DFT results

Compound  Space group  Case  observed  Functional  Remark  Result
InBa2O3F  P4/nmm  -  band gap = 4.28 eV (powder, diffuse reflectance)  HSE06 hybrid DFT  -  calculated E_gap 3.62 eV
chalcopyrite CuBS2  -  -  -  HSE06 hybrid DFT  -  V/N 14.2 A^3/atom
antiperovskite BiCa3N  Pm-3m  self-localized electron  -  r2SCAN meta-GGA  no self-trapped carrier was found  self-trapping energy EST 0.00 eV
Al5Ta  P4/mmm  -  -  r2SCAN meta-GGA  -  V/N 16.2 A^3/atom
P63/mmc InGaO3(11-20) on Pa-3 RuSe2(100)  -  -  -  r²SCAN+rVV10  -  work of separation 0.96 J/m^2; shortest interatomic distance across the interface 2.20 Å; interface dipole 0.01 eV
Ir3Sc2Si  P63/mmc  -  -  r2SCAN meta-GGA  -  N(EF) with SOC 0.48 per eV per atom; cohesive energy Ec including the spin-orbit interaction 6.36 eV/atom
Ni10CoMn  C2/m  -  -  r2SCAN meta-GGA  -  ΔEf -0.07 eV/atom
LiMnBO3  P-6  at 600 K  -  r²SCAN+U  -  lattice component of thermal conductivity (κl) 4.4 W/(m·K); phonon thermal conductivity of the isotopically pure crystal 4.5 W/(m·K); lattice thermal conductivity including grain-boundary scattering (100 nm grains) 3.7 W/(m·K); lattice thermal diffusivity 1.2 mm²/s; volumetric heat capacity at constant volume 3.56 MJ/(m³ K); heat-capacity-weighted phonon–phonon linewidth in per cent of frequency 5.5